Calculated properties

1. C3H16N2O8P2 (C2/c): r²SCAN+rVV10 calculated direct gap Eg^dir 6.43 eV
2. C4H3BrClN3 (P21/c): DFT-HSE06 calculated direct gap Eg^dir 4.27 eV, calculated electronic band gap Eg with SOC included 4.13 eV
3. Na2CaUSe4 (P2/m): DFT-HSE06 calculated direct gap Eg^dir 2.53 eV
4. Tl4TeBr2 (I-42d): r²SCAN+rVV10 calculated direct gap Eg^dir 1.43 eV, calculated electronic band gap Eg with SOC included 1.01 eV
5. LaLu(BO3)2 (P21/m): DFT-HSE06 calculated direct gap Eg^dir 6.13 eV
6. NaCl-type LuN: HSEsol calculated direct gap Eg^dir 1.45 eV [experimental value: smallest direct gap 1.6 eV (optical interband edge)]
7. Ca5As2OS (Cmc21): DFT-HSE06 calculated direct gap Eg^dir 1.93 eV, calculated electronic band gap Eg with SOC included 1.92 eV
8. Rb3YF6 (I4/mmm): DFT-HSE06 calculated direct gap Eg^dir 7.00 eV
9. BaYScO4 (Pnma): DFT-HSE06 calculated direct gap Eg^dir 5.29 eV, calculated electronic band gap Eg with SOC included 5.28 eV
10. GaP: DFT-r2SCAN calculated direct gap Eg^dir 2.36 eV [experimental value: smallest direct gap 2.78 eV (E0 end point of the alloy series)]
11. BiPaMoO6 (P-31c): DFT-r2SCAN calculated direct gap Eg^dir 0.38 eV, calculated electronic band gap Eg with SOC included 0.17 eV
12. CaZnSe2 (Pmn2_1): DFT-HSE06 calculated direct gap Eg^dir 2.56 eV, calculated electronic band gap Eg with SOC included 2.50 eV
13. ZnGa2TeSe3 (P2/m): DFT-HSE06 calculated direct gap Eg^dir 1.33 eV
14. Na2NpO3 (C2/m): DFT-HSE06 calculated direct gap Eg^dir 3.34 eV
15. TiHSeBr (R3m): r²SCAN+rVV10 calculated direct gap Eg^dir 1.57 eV
16. MnAl2Sb2(PO4)6 (R-3): DFT-HSE06 calculated direct gap Eg^dir 5.30 eV, calculated electronic band gap Eg with SOC included 5.31 eV
17. Ag2MgSnTe4 (I-42m): r²SCAN+rVV10 calculated direct gap Eg^dir 0.40 eV, calculated electronic band gap Eg with SOC included 0.22 eV
18. Ag2CrO2(PO4) (C2/m): DFT-HSE06 calculated direct gap Eg^dir 1.92 eV
19. BaLa2Ti3O10 (Cmcm): DFT-HSE06 calculated direct gap Eg^dir 3.65 eV, calculated electronic band gap Eg with SOC included 3.61 eV [experimental value: BaLa2Ti3O10 (C222): band gap 3.33 eV (powder, diffuse reflectance)]
20. β-InSe (P6_3/mmc): r²SCAN+rVV10 calculated direct gap Eg^dir 0.72 eV [experimental value: band gap 1.34 eV (single crystal, 17 K, optical absorption edge)]
21. NbI5 (P-1), on the r2SCAN+rVV10 structure: DD-RSH-CAM with spin-orbit coupling calculated direct gap Eg^dir 1.36 eV
22. NaBiPd2F8 (I422): DFT-HSE06 calculated direct gap Eg^dir 3.27 eV, calculated electronic band gap Eg with SOC included 2.95 eV, calculated Eg^dir (with SOC) 3.01 eV
23. Ba2FeReO6 (I4/mmm): DFT-HSE06 calculated direct gap Eg^dir 1.13 eV
24. SrAl2(P2O7)2 (P-1): GW (G0W0@r²SCAN) calculated direct gap Eg^dir 9.00 eV, quasiparticle renormalization factor Z at the VBM 0.82, Z factor at the conduction band edge 0.88, calculated electronic band gap Eg with SOC included 8.97 eV, calculated Eg^dir (with SOC) 9.00 eV
25. SrYPuO6 (P-31c): DFT-HSE06 calculated direct gap Eg^dir 3.30 eV
26. Na2SbOF5 (Pmn2_1): DFT-HSE06 calculated direct gap Eg^dir 4.73 eV, calculated electronic band gap Eg with SOC included 4.74 eV
27. MgZn2O2(CO3) (Cm), NSP calculation: r²SCAN+rVV10 calculated direct gap Eg^dir 2.69 eV
28. (C4H4N2)(C6H2O2F4) (P-1): DFT-HSE06 calculated direct gap Eg^dir 3.21 eV, calculated electronic band gap Eg with SOC included 2.86 eV
29. Ba2CdNpS5 (Cmc21): DFT-HSE06 calculated direct gap Eg^dir 2.33 eV
30. Tl2Te3 (Cc), geometry from r2SCAN plus rVV10 nonlocal correlation: r²SCANh calculated direct gap Eg^dir 1.27 eV [experimental value: Tl2Te3 (C2/c): band gap 0.7 eV]
31. Sn3O5 (P2_1/c): r²SCAN+rVV10 calculated direct gap Eg^dir 1.34 eV
32. Cs7Fe4Te8 (Cc): DFT-HSE06 calculated direct gap Eg^dir 1.51 eV, calculated electronic band gap Eg with SOC included 1.41 eV